DFT results

formula  symmetry  case  theory  remark  result  experimental value
monoclinic Ba₆Te₃SeS₂  C2/m  substitutional N impurity at the Te site, site 4g at 0 0.34 0  r²SCAN+rVV10 with HSE06 band edges  -  ε(+/0) − E_v 0.54 eV; E_c − ε(+/0) 1.81 eV; ε(0/-) − E_v 1.33 eV; E_c − ε(0/-) 1.02 eV  -
Co2Ta4Se13  C2/m  -  r²SCAN+rVV10  -  ΔE_f -0.68 eV per atom  -
orthorhombic MoPt₂Si₃  Pmc2₁  -  DFT-r2SCAN  -  unscreened plasma frequency 3.63 eV; RMS Fermi velocity 6.47 ×10⁵ m/s; ρ_0λ product 25.0 ×10⁻¹⁶ Ω m²; smallest intraband plasma frequency 2.55 eV; max. plasma freq. 4.20 eV; best-axis ρλ 19.5 ×10⁻¹⁶ Ω m²  -
orthorhombic Nb₂MnIr₃  Cmmm  spins parallel  DFT-r2SCAN  doubtful  V/N 15.1 Å³/atom  -
WC-type niobium nitride(101̄0) surface  P6̄m2  top layer Nb, then N  DFT-r2SCAN  -  WF 5.30 eV  NbN (phase not stated): work function = 3.92 eV
rhombohedral SrPdH₆  R3̄m  -1.5% uniaxial strain along [0001]  DFT-PBEsol  -  lowest Γ-point phonon frequency excluding acoustic modes (imaginary reported as negative) 92.84 cm^-1; one-third of the trace of the high-frequency dielectric tensor 6.066; direction-averaged n(0) 2.463; refractive index difference n_e − n_o 0.103  -
orthorhombic SrTeS₃  P2₁2₁2₁  -  r²SCAN+rVV10  -  modulus of rigidity 20.1 GPa; Young's modulus 50.5 GPa; ν 0.26; ρ 4.14 g/cm³; hydrostatic bulk modulus 31.5 GPa; universal anisotropy index (5G_V/G_R + K_V/K_R − 6) 0.97  -
BaSr2Bi2  P-3m1  electrons  HSE06 with spin–orbit coupling  -  maximum power factor divided by relaxation time at 300 K 9.6 ×10¹⁰ W/(m K² s); maximum power factor divided by relaxation time at 600 K 30 ×10¹⁰ W/(m K² s); maximum power factor divided by relaxation time at 900 K 47 ×10¹⁰ W/(m K² s)  -
MnP-type nickel germanide  -  -1% biaxial strain in the (001) plane  DFT-r2SCAN  -  cell length a 5.233 angstrom; b-axis lattice constant 3.429 angstrom; lattice parameter c 5.883 angstrom; ρ 8.264 g/cm³; average nearest-neighbour interatomic distance 2.321 angstrom; shortest Ni nearest-neighbour distance 2.321 angstrom  NiGe (Pnma): a = 5.4, b = 3.45, c = 5.85 Å (powder, X-ray diffraction, on the paper's own axes)
half-Heusler TiPtGe  F-43m  -1.2% biaxial strain in the (110) plane  DFT-PBEsol  -  V/N 17.0 Å³/atom  -
cubic Cs₄(O₂)₆Br  Im3̄  -  DFT-r2SCAN  -  density-of-states mass of conduction electrons 2.8 m₀; effective conduction band density of states (300 K) 1.2e+20 per cm³; energy separation to the next conduction band of the same spin 0.01 eV; energy separation to the opposite-spin conduction band minimum 0.62 eV; hole effective mass 2.7 m₀; DOS effective mass m*_DOS (holes) 2.9 m₀  -
hexagonal CaYRh₄Sn₂  P6̄m2  -  DFT-r2SCAN  -  Im ε_inter at ħω = 0.5 eV 68; Im ε_inter at ħω = 0.75 eV 46; Im ε_inter at ħω = 1 eV 30; Im ε_inter at ħω = 1.25 eV 32; Im ε_inter at ħω = 1.5 eV 24; Im ε_inter at ħω = 2 eV 14  -
Chevrel-phase SnMo₆S₈  -  -  DFT-r2SCAN  -  resistivity–mean free path product along the worst axis 36.9 ×10⁻¹⁶ Ω m²  -
tetragonal Pd₉Al₂Sb  P4/mmm  -  DFT-r2SCAN  -  Pd 4d PDOS per atom integrated over occupied states 9.3; barycentre of the filled part of the Pd 4d band referenced to the Fermi energy -2.82 eV; Al 3p PDOS per atom integrated over occupied states 1.9; barycentre of the filled part of the Al 3p band referenced to the Fermi energy -3.87 eV; Sb 5s PDOS per atom integrated over occupied states 1.6; barycentre of the filled part of the Sb 5s band referenced to the Fermi energy -9.72 eV  -
Ta₃Bi electrode on amorphous Al₂O₃  -  -  r²SCAN with HSE06 band edges  a learned potential made the glass; doubtful  Schottky barrier to the valence band 3.98 eV  -
rhombohedral Ti₃Rh₄Au(101̄0) surface  R3̄m  6.3 Å film  v2-sregTM  -  calculated band-gap energy 0.00 eV  -
rhombohedral TeSe₂  R3̄m  ultrathin sheet, 1 layer  HSE06+D3  -  conduction band minimum below the vacuum level 4.94 eV  -
tetragonal Ir₃Ga₂Al  P4/mmm  -  DFT-HSE06  without LO-TO splitting  highest-frequency Γ mode without LO–TO splitting 387 cm^-1  -
tetragonal Bi₂OS₂  P4/nmm  -  r²SCAN+rVV10  -  average linear CTE at 100 K 11.1 10⁻⁶/K; average linear CTE at 200 K 14.1 10⁻⁶/K; average linear CTE at 300 K 15.0 10⁻⁶/K; average linear CTE at 400 K 15.4 10⁻⁶/K; average linear CTE at 500 K 15.6 10⁻⁶/K; average linear CTE at 700 K 15.7 10⁻⁶/K  -
tetragonal SrNiPdAs₂  P4/nmm  -  DFT-r2SCAN  -  resistivity–mean free path product along the worst axis 81.6 ×10⁻¹⁶ Ω m²  -
tetragonal La₂Co₃As₄  P4̄m2  -  DFT-r2SCAN  -  zz component of the La electric-field-gradient tensor in its principal axis system 2.32 ×10²¹ V/m²; La-site field-gradient asymmetry parameter 0.91; absolute value of the nuclear quadrupole coupling constant of lanthanum 11.6 MHz; max. NQR freq. (La) 2.26 MHz  -
monoclinic K₃Y₂PuS₆  C2/m  -  r²SCAN+rVV10  -  E_above_hull 1 meV/atom; E_coh per atom 4.93 eV per atom; ρ 3.90 g/cm³; DFT+SOC formation energy -2.121 eV per atom  -
rhombohedral RbPu₃I₈  R3̄m  -  r²SCAN+rVV10  -  size of the spin moment per plutonium atom with spin-orbit interaction included 5.26 μB; net spin moment with SOC 16.60 μB per formula unit  -
FrVP2S7  C2  -  r²SCAN+rVV10  -  hole effective mass at 8° from [101] 4.0 m₀; effective hole mass parallel to b 4.8 m₀; hole effective mass at 21° from [101̄] 7.4 m₀  -